Calculated properties

crystal & symmetry & case & functional & remark & computed smallest direct gap [eV] & experiment \\
\hline
Rb2CaBr2I2 & I4/mmm, No. 139 & - & DFT-PBEsol & - & 3.876 & - \\
K2MgCdBi2 & P-4m2, No. 115 & - & GW (G0W0@r2SCAN) & - & 0.551 & - \\
ScSb3Se6 & R-3m & +0.5% biaxial strain in the (0001) plane & EV93 & - & 0.206 & - \\
monoclinic HfO2 & - & biaxially strained by -1.5% in the (001) plane & HSE06@PBE & - & 5.985 & unstrained HfO2 (monoclinic, P21/c): smallest direct gap 5.61 eV (powder, 300 K, diffuse reflectance) \\
Ag2In2S3Se & C2, No. 5 & - & r2SCANh & - & 1.344 & - \\
PbZn4SSe4 & I-4m2 & - & DFT (LDA) & doubtful: the result may owe much to the strain of another method's geometry & 1.077 & - \\
CdBr3 & C2, No. 5 & - & M06-SX & - & 3.992 & - \\
C3H6N6O5 & P21/c, No. 14 & - & DD-r2SCANH & - & 4.945 & - \\
CdZn3O4 & P-4m2, No. 115 & uniaxially strained by -0.5% along [001] & SCAN & - & 0.613 & CdZn3O4 (alloy, P63mc): band gap 2.46 eV (film, near-band-edge luminescence) \\
GaBAs2 & R3m, No. 160 & biaxially strained by -0.5% in the (10-10) plane & mBEEF & - & 0.811 & - \\
Rb2ZnGeTe4 & I-42m, No. 121 & - & rSCAN & - & 1.086 & - \\
ScInS3 & Cmc21 & - & HSE06+D3 & - & 2.914 & - \\
wurtzite BeSe & P63mc, No. 186 & - & TPSSh & - & 4.931 & BeSe (zincblende, F-43m): smallest direct gap 5.5 eV (direct gap at zone centre) \\
Rb2TeBr4 & I4/mmm & - & DFT (LDA) & - & 1.586 & - \\
KMg4PAs2 & P4/mmm, No. 123 & pressure: 1 GPa & DFT-r2SCAN & - & 1.619 & - \\
SnZnSSe & P3m1, No. 156 & +3% biaxial strain parallel to (0001), zero out-of-plane strain & TASK & - & 1.791 & - \\